DFT results

With r²SCAN, we obtain for hexagonal Sr-Cu-Au compound SrCu$_{3}$Au$_{2}$ in P6/mmm, #191 a calculated E$_{g}$^SOC of 0.00 eV.
With the study of a defect (r2SCAN, against HSE06's band edges), we obtain for Mn on Zn's site in SrZn2O3 in Pmn21 a ΔH$_{f}$ of the defect at E$_{F}$ = E$_{VBM}$ + E$_{g}$/2 in its most favorable growth limit of 0.14 eV.
With r2SCAN+rVV10, we obtain for monoclinic C$_{14}$H$_{18}$Cl$_{2}$N$_{2}$S$_{2}$ in P2$_{1}$/c, #14 a modulus of the sulfur nuclear quadrupole coupling e²Qq/h of 45.1 MHz, a S NQR frequency ν$_{NQR}$ (highest line) of 23.9 MHz, an EFG tensor eigenvalue V$_{zz}$ for Cl of 2.83 ×10²¹ V/m², an asymmetry parameter of the electric field gradient at Cl of 0.33, a modulus of the chlorine nuclear quadrupole coupling e²Qq/h of 5.60 MHz and a Cl NQR frequency ν$_{NQR}$ (highest line) of 2.85 MHz.
With r2SCAN+rVV10, we obtain for cubic Y$_{2}$O$_{3}$(110) covered by cubic BN(110) an interface separation energy of 1.88 J/m2, a d$_{min}$ (film–substrate) of 1.47 Å and a dipole-induced potential shift at the interface of 3.14 eV.
With HSE06, we obtain for monoclinic Gd$_{2}$Si$_{2}$O$_{7}$ in C2/m, #12 (+0.75% (100) biaxial strain) a minimum optical phonon frequency ω$_{min}$ at the Γ point (imaginary modes negative) of 79.15 cm-1.
Calculations on orthorhombic Pb$_{3}$(B$_{3}$O$_{7}$)(NO$_{3}$) in Pnma, #62 with PBE yield a volume per atom of 14.6 Å^3/atom. Experimentally, it has a volume of 13.46 Å³/atom (293 K, diffraction).
With r2SCAN+rVV10, we obtain for Y8CTe3S3 in R-3m a modulus of the sulfur nuclear quadrupole coupling e²Qq/h of 1.18 MHz and a S NQR frequency ν$_{NQR}$ (highest line) of 0.634 MHz.
With r²SCAN, we obtain for cubic rhodium palladium phosphide RhPdP in F$\bar{4}$3m, #216 a lightness (L*) of 78, a CIELAB a* (+ red, − green) of 0.00, a CIE b* of 20 and a C* (CIELAB color) of 20.
With r2SCAN+rVV10, we obtain for tetragonal sodium tin selenide Na$_{4}$SnSe$_{4}$ in P$\bar{4}$2$_{1}$c, #114 (temperature: 300 K) a lattice contribution to the thermal conductivity parallel to a of 0.88 W/(m K), a κ$_{L}$,b of 0.88 W/(m K) and a c-axis phonon thermal conductivity k$_{ph}$ of 0.86 W/(m K).
Calculations on monoclinic LiCrP$_{2}$O$_{7}$ in P2$_{1}$, #4 with r2SCAN+U yield an EFG tensor eigenvalue V$_{zz}$ for Li of 0.154 ×10²¹ V/m², an asymmetry parameter of the electric field gradient at Li of 0.78, a modulus of the lithium nuclear quadrupole coupling e²Qq/h of 0.149 MHz, a Li NQR frequency ν$_{NQR}$ (highest line) of 0.082 MHz, an EFG tensor eigenvalue V$_{zz}$ for Cr of 1.27 ×10²¹ V/m² and an asymmetry parameter of the electric field gradient at Cr of 0.67.
Calculations on tetragonal Cu$_{2}$ZnGeTe$_{4}$(100) grown on tetragonal Ga$_{2}$Te$_{5}$(121) with r2SCAN+rVV10 with HSE06 band edges yield a valence band offset (Cu$_{2}$ZnGeTe$_{4}$ relative to Ga$_{2}$Te$_{5}$) of 0.37 eV and a conduction band offset (Cu$_{2}$ZnGeTe$_{4}$ relative to Ga$_{2}$Te$_{5}$) of -0.74 eV.
With r²SCAN, we obtain for orthorhombic calcium gallium arsenide Ca$_{5}$Ga$_{2}$As$_{6}$ in Pbam, #55 a nearest-neighbour bond length d(Ga–As) of 2.47 Å, an As–As nearest-neighbor distance of 2.49 Å and a nearest-neighbour bond length d(Ca–As) of 2.98 Å.
Calculations on rhombohedral Ta-Nb-Ni compound Ta$_{5}$Nb$_{2}$Ni$_{6}$ in R$\bar{3}$m, #166 with r²SCAN yield an absorption cross section per unit volume of a small sphere in water from 400 to 700 nm of 12 μm²/μm³ and an absorption cross section per unit volume of a small sphere in water from 700 to 1350 nm of 3.9 μm²/μm³.
With r2SCAN+SOC, we obtain for La2AgGaS5 in Cmc21 (remark: The undoped crystal's own electrons and holes change the coefficient by 10 μV/K or more up to 10¹⁸ per cm³ at 900 K, and the second set's often at heavier doping and lower temperature too. Those values hang on the gap, and on giving electrons and holes the same relaxation time. r2SCAN usually makes a gap too narrow. HSE06 gives these bands a gap of 2.11 eV) an intrinsic a-axis conductivity per unit relaxation time (σ$_{a}$/τ) at T = 900 K of 0.0045 ×10¹⁸ per Ω m s, a b-axis electrical conductivity per relaxation time σ/τ of the undoped material at 900 K of 0.00027 ×10¹⁸ per Ω m s and a σ$_{cc}$/τ at zero doping and T = 900 K of 0.00098 ×10¹⁸ per Ω m s.
With r2SCAN+U+rVV10, we obtain for Fr₂WBr₆ in Fm3̄m, cubic an E_above_hull of 0.0 meV/atom and a ρ$_{calc}$ of 5.85 g/cm³.
With r²SCAN, we obtain for monoclinic Y-Mg-Rh compound Y$_{2}$MgRh$_{2}$ in C2/c, #15 an Im ε$_{inter}$ at ħω = 3 eV of 16 and an Im ε$_{inter}$ at ħω = 5 eV of 6.4.
Calculations on MnS2 in Pm with HSE06 yield a largest single-site spin moment (m$_{max}$) of 3.301 μB. In experiments on MnS2 (Pa-3), the ordered moment is 5 μB (for Mn, 4.2 K).
Calculations on tetragonal barium copper oxide BaCu$_{2}$O$_{4}$ in I4$_{1}$/a, #88 (temperature: 300) with Boltzmann equation in PET-MAD, on a structure that the potential relaxed and DFT didn't yield a ratio of coherences' conductivity κ$_{C}$ to total lattice thermal conductivity at 300 K (Boltzmann equation, machine-learned force field) of 4.83 %, a 4ph share of the total scattering rate of heat-carrying phonons at 300 K (phonon BTE with an ML potential) of 5.0 %, a phonon MFP at 50% of cumulative κ$_{L}$ at 300 K from the Boltzmann transport equation with an MLIP of 38.2 nm, a MLIP lattice thermal conductivity in the a direction at 300 K from the phonon BTE of 6.48 W/(m K), a κ$_{ph}$,b (300 K, MLIP + BTE) of 6.48 W/(m K) and a c-axis phonon thermal conductivity κ$_{ph}$ at T = 300 K (Boltzmann transport equation, MLFF) of 5.72 W/(m K).
Calculations on LiLaCd2O4 in Cmcm with r²SCAN yield an E(VB) − E(VB−1) of 0.00 eV.
Calculations on Se on S's site in Cd4TeSeS2 in I-42m (in the growth that favours it most) with r2SCAN+rVV10 with HSE06 band edges yield a defect formation energy of the 0 charge state for E$_{F}$ at the valence band edge of -0.02 eV.
Calculations on the a-P$_{0.8}$Hf$_{0.2}$O$_{2.4}$/GaN interface with r²SCAN (remark: a learned potential made the glass) yield a density of the insulating layer of 2.770 g/cm³ and a gate dielectric optical permittivity ε$_{opt}$ of 2.168.
Calculations on Fr2LiAmI6 in Fm-3m with r2SCAN+rVV10 yield a volume per atom of 43.2 Å^3/atom.
With r²SCAN, we obtain for MgCu5 in P-62m a mean Bader charge on magnesium atoms of 1.58 e and a mean Bader charge on copper atoms of -0.32 e.
With r2SCAN shifted to the HSE06 gap, we obtain for rhombohedral sodium yttrium neptunium sulfide Na$_{4}$Y$_{3}$NpS$_{8}$ in R$\bar{3}$m, #166 a long-wavelength limit of the optical refractive index n$_{∞}$ of 2.26, an electronic dielectric constant of 5.09, an index of refraction n for 589 nm light of 2.51, a birefringence in the long-wavelength limit of 0.211, a birefringence at 589 nm of 0.458 and a direct absorption onset at α = 1 μm⁻¹ of 1.90 eV.